Calculated properties

| compound | space group | case | theory | remark | result | observed |
|---|---|---|---|---|---|---|
| Na2MnI6 | Fm-3m | - | PBEsol | - | lowest q = 0 optical phonon frequency ν$_{opt}$ (minus sign if imaginary) -62.39 cm^-1 | - |
| EuI$_2$ | Pnma, No. 62 | - | r²SCAN+rVV10 | - | ΔE$_f$ -1.9 eV/atom | EuI2 (P21/c): formation enthalpy -574.6 kJ/mol (298 K, Knudsen effusion) |
| VTlO$_3$(010) surface | Pbcm, No. 57 | same orientation, cut at a different position | r²SCAN+U+rVV10 | - | specific surface energy 0.5 J/m^2 | - |
| Ag8HfNb7O24 | R3 | neutral O vacancy | r2SCAN | - | vacancy-induced change in total magnetic moment 0.00 μ_B | - |
| BaSr3O4 | Pm-3m | at 2 GPa | PBEsol | - | lowest q = 0 optical phonon frequency ν$_{opt}$ (minus sign if imaginary) 78.96 cm^-1; κ$_l$,avg (300 K) 4.841 W/(m K); average κ$_L$ at 300 K (isotopically pure) 4.850 W/(m K) | - |
| TiZrCa$_2$O$_6$ | P2$_1$/c, No. 14 | electron carriers | HSE06 + spin-orbit coupling | - | absolute Seebeck coefficient S(T = 300 K) at doping level N = 1e+18 cm⁻³ -536 μV/K; absolute Seebeck coefficient S(T = 300 K) at doping level N = 1e+19 cm⁻³ -345 μV/K; absolute Seebeck coefficient S(T = 300 K) at doping level N = 1e+20 cm⁻³ -200 μV/K; absolute Seebeck coefficient S(T = 300 K) at doping level N = 1e+21 cm⁻³ -105 μV/K | - |
| MnCo | Pmma | -0.5% biaxial strain in the (001) plane | PET-OMat-S (machine-learned potential) | - | lowest q = 0 optical phonon frequency ν$_{opt}$ (minus sign if imaginary) 164.8 cm^-1 | - |
| RhMnNbTi | P4mm, No. 99 | - | r2SCAN | - | average spin moment per Mn atom including induced moments 2.16 μ_B | - |
| Rb2FeCrF6 | I4/mmm | - | r²SCAN+U | - | magnetic moment 0.0 Bohr magnetons per atom | - |
| CrYS$_3$ | Pnma, No. 62 | - | r²SCAN and HSE06 | - | strongest IR peak position 256 cm^-1; intensity of the strongest infrared line 407 km/mol; sum of IR intensities 2665 km/mol; maximum polar LO phonon wavenumber 380 cm^-1 | - |
| Nd$_{2}$CoC | Immm, orthorhombic | - | r2SCAN | - | average volume per atom 23 A^3/atom | - |
| a-Si-Ge-Sr-O (cation ratio Si:Ge:Sr = 51:25:24) | - | - | r²SCAN+rVV10 | a learned potential made the glass | specific heat capacity in the harmonic approximation at 100 K 0.237 J/(g K); specific heat capacity in the harmonic approximation at 150 K 0.347 J/(g K); specific heat capacity in the harmonic approximation at 200 K 0.434 J/(g K); specific heat capacity in the harmonic approximation at 250 K 0.504 J/(g K); specific heat capacity in the harmonic approximation at 300 K 0.561 J/(g K); specific heat capacity in the harmonic approximation at 400 K 0.644 J/(g K) | - |
| Ba2Ca6Rh | Fm-3m | - | r2SCAN | - | density of states at the Fermi energy 1.05 per eV per atom | - |
| Be$_2$Tl$_3$NaF$_8$ | P$\bar{3}$m1, No. 164 | - | r²SCAN shifted to the HSE06 gap | - | ordinary refractive index at 589 nm 1.74; n$_c$(589 nm) 1.73 | - |
| GaAg$_2$MgSr | Imm2, No. 44 | - | r2SCAN | - | imaginary part of the dielectric constant due to interband transitions at 0.5 eV 66; imaginary part of the dielectric constant due to interband transitions at 0.75 eV 26; imaginary part of the dielectric constant due to interband transitions at 1 eV 30; imaginary part of the dielectric constant due to interband transitions at 1.25 eV 23; imaginary part of the dielectric constant due to interband transitions at 1.5 eV 22; imaginary part of the dielectric constant due to interband transitions at 2 eV 10 | - |
| Y2Se3 | Fddd | Mg on Y's site, site 16g at 0.12 0.12 0.04 | DD-RSH-CAM | further charges may be stable | (1+/1−) charge transition level above the VBM 0.48 eV; (1+/1−) charge transition level below the CBM 1.95 eV | - |
| PdSn$_4$ contact to 4H-SiC (000$\bar{1}$) | - | - | r2SCAN | - | interfacial energy 1.43 J/m^2 | - |
| Pd$_6$YCa | P$\bar{6}$m2, No. 187 | neutral Ca self-interstitial ($\mathrm{Ca_{i}}$), 24-atom simulation cell, with respect to the elemental phases | PET-MAD-S 1.6 (machine-learned potential) | doubtful: the cell, or its vacuum, may be too small for this result | ΔE$_f$ 2.9 eV | - |
| Ta$_2$TiC$_2$ | C2/c, No. 15 | - | r2SCAN | - | elastic modulus c$_{44}$ 128 GPa; elastic modulus c$_{55}$ 128 GPa; elastic modulus c$_{66}$ 94.5 GPa; elastic modulus c$_{15}$ 17.2 GPa; elastic modulus c$_{25}$ -45.3 GPa; elastic modulus c$_{35}$ 23.4 GPa | - |
| C24H24FeN6O2S2 | P-1 | - | r²SCAN+rVV10 | - | local magnetic moment on Fe 3.47 μ_B | - |
| Au$_2$IrSc$_5$ | Pbam, No. 55 | - | r2SCAN | - | ε$_1$ at 633 nm 0.31; imaginary part of the dielectric function at 633 nm 17 | - |
| RhNiCoTa | Pmmm, No. 47 | - | r2SCAN | - | shear modulus G 135 GPa; elastic modulus (E) 343 GPa; Poisson's coefficient ν 0.27; ρ 13 g/cm^3; B 251 GPa; universal anisotropy index (5G_V/G$_R$ + K$_V$/K$_R$ − 6) 0.47 | - |
| Na$_3$AsS$_4$ | I$\bar{4}$3m, No. 217 | - | HSE06 | - | theoretical band gap E$_g$ 2.7 eV | - |
| In$_2$Se$_2$S | I4$_1$md, No. 109 | - | r²SCAN+rVV10 | - | distance to the convex hull 86 meV/atom; atomization energy per atom 3.38 eV/atom; ρ 4.23 g/cm^3 | - |
| Ag2CdSiS4 | Pmn21 | - | Boltzmann equation in the hybrid HSE06 | - | off-diagonal share of the lattice thermal conductivity at 300 K in an HSE06 BTE calculation 11.98 %; highest-to-lowest directional ratio of lattice thermal conductivity κ$_l$ at 300 K obtained by solving the BTE with HSE06 1.32; κ$_L$ along the lowest-κ direction at 300 K (HSE06, BTE) 0.89 W/(m K); avg. phonon linewidth/frequency (300 K, BTE, HSE06) 4.27 %; average lattice thermal conductivity at 300 K (HSE06) 1.07 W/(m K) | - |
| As2SSe2 | C2/m | I substituting for Se (3-fold site), 1 in 12 | rVV10 | doubtful | net spin magnetisation per cell 0.405 μ_B; maximum spin magnetic moment on a single atom 0.063 μ_B | - |
| Au$_2$NbTa$_2$ | I4/mmm, No. 139 | - | r2SCAN | - | elastic modulus c$_{11}$ 269 GPa; elastic modulus c$_{12}$ 189 GPa; elastic modulus c$_{13}$ 153 GPa; elastic modulus c$_{33}$ 300 GPa; elastic modulus c$_{44}$ 73.1 GPa; elastic modulus c$_{66}$ 111 GPa | - |
| GaCoMg | I4mm, No. 107 | - | HSE06 | doubtful; without LO-TO splitting | maximum zone-center phonon frequency (no LO-TO splitting) 278 cm^-1 | - |
| AlGa$_6$Ag$_3$ | P$\bar{3}$m1, No. 164 | - | r2SCAN | - | ρλ along the worst axis 18.8 ×10⁻¹⁶ Ω m² | - |
| tetragonal pentaniobium trisilicide (100)/cubic RuGe (100) interface | - | - | r²SCAN+rVV10 with HSE06 band edges | this method failed a lab check: a barrier's change between two metals on one substrate | electron barrier height 0.322 eV; hole barrier height 0.228 eV | - |
| NiSeO$_4$ | Cmcm, No. 63 | - | PBEsol | not the ground state | Debye temperature Θ$_D$ from the average sound velocity 454.8 K | - |
| CdAg$_2$GeTe$_3$Se | Cm, No. 8 | Pr substituting for Cd (PrCd), in the growth limit that most favours this defect | r²SCAN+rVV10 with HSE06 band edges | - | defect formation energy of the +1 charge state for E$_F$ at the valence band edge 1.32 eV; defect formation energy of the 0 charge state for E$_F$ at the valence band edge 1.95 eV; defect formation energy of the -1 charge state for E$_F$ at the valence band edge 2.85 eV | - |